Simulation summary

Y3ScO6 in Cmc21 was studied in DFT-r2SCAN, where its single-axis rms displacement u<sub>rms</sub> (Y, 0 K) equals 0.035 Å, its single-axis rms displacement u<sub>rms</sub> (Sc, 0 K) equals 0.040 Å and its single-axis rms displacement u<sub>rms</sub> (O, 0 K) equals 0.056 Å.
tetragonal Mo<sub>2</sub>La<sub>2</sub>O<sub>7</sub> in I4<sub>1</sub>/a was studied in r2SCAN+U, where its volume equals 13.6 Å³ per atom. Experimentally, Mo2La2O7 (Pnnm) has a volume of 13.05 Å³/atom (diffraction).
Within r2SCAN+U, monoclinic PuLiRbO<sub>3</sub> in P2<sub>1</sub>/m is found to have a minimum Li–O interatomic distance of 1.90 Å, a minimum Pu–O interatomic distance of 2.13 Å and a minimum Rb–O interatomic distance of 2.98 Å.
Within PET-MAD-S 1.6 (machine-learned potential), rhombohedral AlGa<sub>4</sub>As<sub>3</sub>Sb<sub>2</sub> in R3m is found to have a lowest zone-centre optic mode frequency (negative when imaginary) of 40.22 cm-1.
Mg3ZnO4 in R-3m was studied in DFT-HSE06, where its theoretical energy gap equals 5.13 eV.
monoclinic Ag<sub>6</sub>ZrSc in C2/m was studied in DFT-r2SCAN, where its maximum ρλ over the transport axes equals 28.1 ×10⁻¹⁶ Ω m².
triclinic PuH<sub>2</sub>I<sub>3</sub> in P-1 was studied in r2SCAN+rVV10, where its cohesive energy equals 3.02 eV atom⁻¹, its volumetric mass density equals 4.96 g cm⁻³ and its E<sub>form</sub> (SOC) equals -0.874 eV atom⁻¹.
Within DFT-r2SCAN, a neutral Ag-on-S antisite (site 4 of 4) in AgS2 in Cc (36-atom cell) is found to have a largest displacement of a host atom of 0.455 Å.